Calculated properties

formula, symmetry, expt., functional, result
thallium zinc fluoride (TlZnF₆), "R-3, #148", -, HSE06 hybrid DFT, largest unsigned sphere-projected magnetic moment among zinc sites 0.22 Bohr magnetons; largest unsigned sphere-projected magnetic moment among fluorine sites 0.13 Bohr magnetons
rubidium osmium oxide (Rb₃OsO₅), "Cmcm, #63", -, HSE06 hybrid DFT, largest unsigned sphere-projected magnetic moment among osmium sites 0.36 Bohr magnetons; largest unsigned sphere-projected magnetic moment among oxygen sites 0.12 Bohr magnetons
NiCr7O12, R3c, -, HSE06 hybrid DFT, largest unsigned sphere-projected magnetic moment among chromium sites 2.44 Bohr magnetons; largest unsigned sphere-projected magnetic moment among nickel sites 1.53 Bohr magnetons; largest unsigned sphere-projected magnetic moment among oxygen sites 0.23 Bohr magnetons
WO₂F, "Pc, #7", -, HSE06 hybrid DFT, largest unsigned sphere-projected magnetic moment among tungsten sites 0.40 Bohr magnetons
FeAsO₄, "P3₁21, #152", "FeAsO4 (P21/c): ordered moment = 4.01 μB (for Fe, 4.2 K, time-of-flight neutron powder diffraction)", HSE06 hybrid DFT, largest unsigned sphere-projected magnetic moment among iron sites 3.88 Bohr magnetons; largest unsigned sphere-projected magnetic moment among oxygen sites 0.12 Bohr magnetons
copper tungsten oxide (CuWO₄), "P-1, #2", "CuWO4 (triclinic cuproscheelite, P-1): ordered moment = 0.67 μB (for Cu)", HSE06 hybrid DFT, largest unsigned sphere-projected magnetic moment among copper sites 0.76 Bohr magnetons
Cu3NiTi8S16, R3m, -, HSE06 hybrid DFT, largest unsigned sphere-projected magnetic moment among nickel sites 0.91 Bohr magnetons; largest unsigned sphere-projected magnetic moment among titanium sites 0.55 Bohr magnetons
potassium silver manganese chloride (KAgMnCl₄), "P2₁/m, #11", -, HSE06 hybrid DFT, largest unsigned sphere-projected magnetic moment among manganese sites 4.31 Bohr magnetons
Sr5Mn4O10(CO3), Pm, -, HSE06 hybrid DFT, largest unsigned sphere-projected magnetic moment among manganese sites 3.24 Bohr magnetons
LiTl2CrF6, Fm-3m, -, HSE06 hybrid DFT, largest unsigned sphere-projected magnetic moment among chromium sites 2.45 Bohr magnetons
bismuth manganese vanadium oxide (BiMnVO₅), "P-1, #2", -, HSE06 hybrid DFT, largest unsigned sphere-projected magnetic moment among manganese sites 4.05 Bohr magnetons
potassium thallium copper fluoride (K₂TlCuF₆), "Fm-3m, #225", -, HSE06 hybrid DFT, largest unsigned sphere-projected magnetic moment among copper sites 0.81 Bohr magnetons; largest unsigned sphere-projected magnetic moment among thallium sites 0.18 Bohr magnetons
sodium molybdenum bromide (Na₃MoBr₇), "Cm, #8", -, HSE06 hybrid DFT, largest unsigned sphere-projected magnetic moment among molybdenum sites 1.52 Bohr magnetons
zinc manganese oxide (ZnMnO₃), "Pnma, #62", -, HSE06 hybrid DFT, largest unsigned sphere-projected magnetic moment among manganese sites 2.65 Bohr magnetons
CoF2, Pnma, "CoF2 (rutile, P42/mnm): ordered moment = 2.57 μB (powder, for Co, neutron diffraction)", HSE06 hybrid DFT, largest unsigned sphere-projected magnetic moment among cobalt sites 2.65 Bohr magnetons
CuHPO4, R-3, -, HSE06 hybrid DFT, largest unsigned sphere-projected magnetic moment among copper sites 0.78 Bohr magnetons
potassium nickel technetium oxide (KNiTc₂O₈), "C2/m, #12", -, HSE06 hybrid DFT, largest unsigned sphere-projected magnetic moment among nickel sites 1.66 Bohr magnetons; largest unsigned sphere-projected magnetic moment among technetium sites 0.20 Bohr magnetons
Cs2NiVS4, C2/c, -, HSE06 hybrid DFT, largest unsigned sphere-projected magnetic moment among nickel sites 0.97 Bohr magnetons; largest unsigned sphere-projected magnetic moment among vanadium sites 0.19 Bohr magnetons
barium yttrium iron oxide (Ba₃YFe₂O₉), "P-3m1, #164", -, HSE06 hybrid DFT, largest unsigned sphere-projected magnetic moment among iron sites 3.29 Bohr magnetons
cesium potassium platinum oxide (Cs₂KPtO₂), "Pnnm, #58", -, HSE06 hybrid DFT, largest unsigned sphere-projected magnetic moment among platinum sites 0.44 Bohr magnetons; largest unsigned sphere-projected magnetic moment among oxygen sites 0.20 Bohr magnetons
Fe2V3P6O24Te, P1, -, HSE06 hybrid DFT, largest unsigned sphere-projected magnetic moment among iron sites 3.54 Bohr magnetons; largest unsigned sphere-projected magnetic moment among vanadium sites 1.54 Bohr magnetons
cesium cadmium cobalt chloride (CsCdCo₂Cl₈), "P-1, #2", -, HSE06 hybrid DFT, largest unsigned sphere-projected magnetic moment among cobalt sites 2.74 Bohr magnetons; largest unsigned sphere-projected magnetic moment among chlorine sites 0.18 Bohr magnetons
cesium chromium iodide (CsCrI₃), "Pbcn, #60", "ordered moment = 3.16 μB (β, for Cr, 1.2 K, neutron diffraction)", HSE06 hybrid DFT, largest unsigned sphere-projected magnetic moment among chromium sites 3.70 Bohr magnetons
SrIrTeO₆, "P-31c, #163", -, HSE06 hybrid DFT, largest unsigned sphere-projected magnetic moment among iridium sites 0.49 Bohr magnetons; largest unsigned sphere-projected magnetic moment among oxygen sites 0.11 Bohr magnetons
Co2Fe3Sb(PO4)6, P1, -, HSE06 hybrid DFT, largest unsigned sphere-projected magnetic moment among iron sites 4.07 Bohr magnetons; largest unsigned sphere-projected magnetic moment among cobalt sites 2.69 Bohr magnetons
CaCoTeO₆, "Cc, #9", -, HSE06 hybrid DFT, largest unsigned sphere-projected magnetic moment among cobalt sites 0.93 Bohr magnetons
sodium lithium lead fluoride (NaLi₂PbF₈), "P2/m, #10", -, HSE06 hybrid DFT, largest unsigned sphere-projected magnetic moment among fluorine sites 0.49 Bohr magnetons
Li₂FeCr(PO₄)₂, "P2₁/m, #11", -, HSE06 hybrid DFT, largest unsigned sphere-projected magnetic moment among iron sites 3.47 Bohr magnetons; largest unsigned sphere-projected magnetic moment among chromium sites 3.23 Bohr magnetons
strontium bismuth indium oxide (SrBi₂InO₆), "R3, #146", -, HSE06 hybrid DFT, largest unsigned sphere-projected magnetic moment among oxygen sites 0.15 Bohr magnetons; largest unsigned sphere-projected magnetic moment among bismuth sites 0.12 Bohr magnetons
potassium lithium zinc fluoride (K₂LiZn₃F₁₂), "R-3m, #166", -, HSE06 hybrid DFT, largest unsigned sphere-projected magnetic moment among zinc sites 0.31 Bohr magnetons; largest unsigned sphere-projected magnetic moment among fluorine sites 0.24 Bohr magnetons
NiFeNbO₄F₂, "Pm, #6", -, HSE06 hybrid DFT, largest unsigned sphere-projected magnetic moment among iron sites 3.97 Bohr magnetons; largest unsigned sphere-projected magnetic moment among nickel sites 1.76 Bohr magnetons
RbPt(SO₄)₂, "P-1, #2", -, HSE06 hybrid DFT, largest unsigned sphere-projected magnetic moment among platinum sites 0.45 Bohr magnetons